Computed values

According to PET-OMat-S (machine-learned potential), A15 V3Si (space group Pm-3n) (at 3 GPa) has a V/N of 13 Å3/atom. Experimentally, V3Si (Pm-3n) at ambient pressure has a volume of 13.30 Å³/atom (diffraction).

According to r2SCAN, Al4 Gd1 Ni1 (space group Cmcm) has a V/N of 17 Å3/atom.

According to r2SCAN, Cs2Sm4O7 (space group R32) has a V/N of 27 Å3/atom.

According to PBE+D3(BJ), wurtzite BP (P = 2 GPa) has a V/N of 11 Å3/atom. Measurements on BP (F-43m) at ambient pressure find a volume of 11.77 Å³/atom (diffraction).

At the r2SCAN+U level, FeScTa2O8 (space group P2/m) shows a V/N of 12 Å3/atom.

At the PBE level, Al2 Pt5 Si1 (space group Pbam) shows a V/N of 15 Å3/atom.

According to LDA, Ni3Y2S2 (space group R-3m) has a V/N of 16 Å3/atom.

At the LDA level, rutile RuO$_2$ shows a V/N of 10 Å3/atom. In the lab, it shows a volume of 10.45 Å³/atom (diffraction).

At the r2SCAN level, Ge1 Mo1 Si1 (space group P4/nmm) shows a V/N of 14 Å3/atom.

At the r2SCAN+rVV10 level, Cs6 F1 H1 Te2 (space group Fm$\bar{3}$m) shows a V/N of 39 Å3/atom.

According to r2SCAN, Sr2Mn2CP2 (space group C2/m) has a V/N of 21 Å3/atom.

At the r2SCAN level, Li4(BH4)Cl3 (space group P63cm) shows a V/N of 14 Å3/atom.